DFT results

* Rb3TaTe4 [I-43m]: r2SCAN+rVV10 conduction-band effective mass 0.93 m_e
* TiO(CO₃) [P2₁/c, #14]: r2SCAN+rVV10 E_hull (compound itself excluded from the hull) 33 meV per atom
* MgO₂ [Pbca, #61]: r²SCAN calculated Eg (direct) 4.48 eV; vs observed: MgO2 (Pa-3): optical gap = 4.41 eV (nanostructure, UV-Vis absorption)
* PuO2Cl2 [Pnma]: r²SCAN conduction-band effective mass 31.00 m_e
* RbSiAsS₄ [P2₁/m, #11]: r2SCAN with spin–orbit coupling bandgap (r2SCAN, SOC included) 2.30 eV
* Hf2Pt2InSb [I-42d]: r2SCAN shifted to the HSE06 gap refractive index perpendicular to the c axis at 589 nm 5.15, refractive index at 589 nm for light polarized along c 5.35
* La₅InTe₈ [I4̄, #82]: r2SCAN+rVV10 nearest-neighbour bond length d(La–Te) 3.23 Å, nearest-neighbour bond length d(In–Te) 3.33 Å
* RhPd6Pt5 [Immm]: r2SCAN with spin–orbit coupling net spin magnetization 0.36 T
* Zn₅Te₄Se [I4̄, #82], Sb replacing Te: r2SCAN, against HSE06's band edges acceptor ionization energy ΔEA from the valence band edge 0.53 eV, depth ΔE of the deepest defect level from the closer of Ec and Ev 0.53 eV, acceptor-related photoluminescence band maximum ħω_max 1.56 eV, classical capture barrier 5.05 eV
* TaPO5 [P4/nmm], at 5 GPa: r²SCAN lowest optical-branch frequency at the BZ center (negative for an imaginary mode) -85.26 1/cm, average high-frequency dielectric constant 3.782, static refractive index n(0) averaged over directions 1.945, extraordinary minus ordinary refractive index 0.078
* glassy O-Hf (33.3 at.% Hf, balance O), Pt replacing Hf, mean over sites: HSE06 (remark: this method missed its lab check; a learned potential made the glass) ε_vert(+1→0) − E_VBM 2.13 eV, unrelaxed charge transition level, energy below E_CBM, +1 → 0 in the +1 geometry 3.48 eV, ε_vert(0→+1) − E_VBM 0.06 eV, unrelaxed charge transition level, energy below E_CBM, 0 → +1 in the 0 geometry 5.55 eV, ε_vert(0→-1) − E_VBM 4.61 eV, unrelaxed charge transition level, energy below E_CBM, 0 → -1 in the 0 geometry 1.01 eV
* HfSiO4, F migration by the vacancy mechanism, zircon-type, on O's site, paired with a vacancy of O, charge +1: HSE06 (remark: In earlier runs, with structures that HSE06 relaxed itself, its barrier was 4.30 eV, so r2SCAN's may not suit this or the later methods; this method missed its lab check) energy barrier for migration in three dimensions 4.42 eV
* AgGa₂Al [P3m1, #156]: r²SCAN dip position in the reflection spectrum 480 nm, dip reflectivity R_dip 81 %
* Sc₃Rh₅ [Cmmm, #65]: r²SCAN elastic stiffness constant C11 216 GPa, elastic stiffness constant C12 152 GPa, elastic stiffness constant C13 144 GPa, elastic stiffness constant C22 231 GPa, elastic stiffness constant C23 124 GPa, elastic stiffness constant C33 233 GPa
* full-Heusler Co₂MnGa, at 600 K: r²SCAN cutoff frequency for 50% of the phonon heat transport 159 1/cm, cutoff frequency for 90% of the phonon heat transport 233 1/cm
* CdZn₄Te₄Se [Imm2, #44], n-type carriers: r2SCAN with spin–orbit coupling thermopower at 900 K for a doping level of 1e+18 cm⁻³ -368 uV/K, thermopower at 900 K for a doping level of 1e+19 cm⁻³ -186 uV/K, thermopower at 900 K for a doping level of 1e+20 cm⁻³ -89 uV/K
* La2Co2S5 [Pnma]: HSE06+D3 E_f -1.77 eV atom⁻¹
* rock-salt SnTe [Fm-3m]: OFR2 calculated band gap Eg 0.00 eV; vs observed: band gap = 0.18 eV (rock salt)
* La₃Y₂ScTe₆ [C2/m, #12]: r2SCAN+rVV10 imaginary dielectric function ε2 (interband only) at 0.5 eV 16, imaginary dielectric function ε2 (interband only) at 0.75 eV 5.7, imaginary dielectric function ε2 (interband only) at 1 eV 3.6, imaginary dielectric function ε2 (interband only) at 1.25 eV 3.1, imaginary dielectric function ε2 (interband only) at 1.5 eV 3.2, imaginary dielectric function ε2 (interband only) at 2 eV 3.3
* LaNiPO [P4/nmm, #129]: r²SCAN imaginary dielectric function ε2 (interband only) at 0.5 eV 1.5, imaginary dielectric function ε2 (interband only) at 0.75 eV 0.40, imaginary dielectric function ε2 (interband only) at 1 eV 0.47, imaginary dielectric function ε2 (interband only) at 1.25 eV 0.82, imaginary dielectric function ε2 (interband only) at 1.5 eV 5.0, imaginary dielectric function ε2 (interband only) at 2 eV 4.4
* Fe₃Co₄Ga [P4/mmm, #123]: PBEsol+DMFT largest screened d-shell local moment in the paramagnetic phase 2.510 Bohr magnetons, largest instantaneous d-shell moment m_inst 2.742 Bohr magnetons
* CaY₂O₄ [Fd3̄m, #227]: r²SCAN ε_inf 3.47, lattice contribution to the static dielectric constant 9.11, refractive index n 1.86, birefringence 0.000, optical reflectivity at photon energies below Eg 0.091, αe 11.9 Å³ per formula unit
* CaPdSb [Pnma]: r²SCAN elastic stiffness constant C44 42.9 GPa, elastic stiffness constant C55 33.9 GPa, elastic stiffness constant C66 28.8 GPa
* RbAcPdO3 [C2/m]: r²SCAN elastic stiffness constant C11 168 GPa, elastic stiffness constant C12 50.5 GPa, elastic stiffness constant C13 38.2 GPa, elastic stiffness constant C22 215 GPa, elastic stiffness constant C23 36.7 GPa, elastic stiffness constant C33 79.7 GPa
* Y(HSeO₃)(SeO₃)·2H₂O [P2₁2₁2₁, #19]: r2SCAN+rVV10 bulk elastic modulus 39 GPa
* In₄Te₃N [Pm3̄m, #221]: HSE06 density of electronic states g(E) within roughly 0.4 eV on either side of the Fermi level 0.333 states/eV per atom
* ErOF [R3̄m, #166], hole carriers: r2SCAN with spin–orbit coupling thermopower at 900 K for a doping level of 1e+18 cm⁻³ 819 uV/K, thermopower at 900 K for a doping level of 1e+19 cm⁻³ 620 uV/K, thermopower at 900 K for a doping level of 1e+20 cm⁻³ 422 uV/K, thermopower at 900 K for a doping level of 1e+21 cm⁻³ 224 uV/K
* chalcopyrite CuAlS2 [I-42d], interstitial Al: r2SCAN with HSE06 band edges (+1/0) charge transition level above the VBM 2.35 eV, (+1/0) charge transition level below the CBM 0.80 eV
* NbSe₂Br₂ [P1̄, #2], n-type carriers: r2SCAN with spin–orbit coupling (remark: The undoped crystal's own electrons and holes change the coefficient by 10 μV/K or more up to 10¹⁸ per cm³ at 900 K, and the second set's often at heavier doping and lower temperature too. Those values hang on the gap, and on giving electrons and holes the same relaxation time. r2SCAN usually makes a gap too narrow. HSE06 gives these bands a gap of 1.84 eV) thermopower at 300 K for a doping level of 1e+18 cm⁻³ -616 uV/K, thermopower at 300 K for a doping level of 1e+19 cm⁻³ -418 uV/K, thermopower at 300 K for a doping level of 1e+20 cm⁻³ -225 uV/K, thermopower at 300 K for a doping level of 1e+21 cm⁻³ -76 uV/K
* Hf2Zn [I4/mcm]: r²SCAN ρ × λ (worst axis) 19.6 ×10⁻¹⁶ Ω m²
* Y₂BiSb [I4₁/amd, #141]: r2SCAN+rVV10 lightness (L*) 69, redness (a*) 0.00, CIELAB b* (+ yellow, − blue) 0.00, chroma in the CIE L*a*b* colour space 0.00
* SrIrO₄ [C2/c, #15]: HSE06 ε_inf 4.96, refractive index n 2.23, birefringence 0.425, optical reflectivity at photon energies below Eg 0.145, αe 12.3 Å³ per formula unit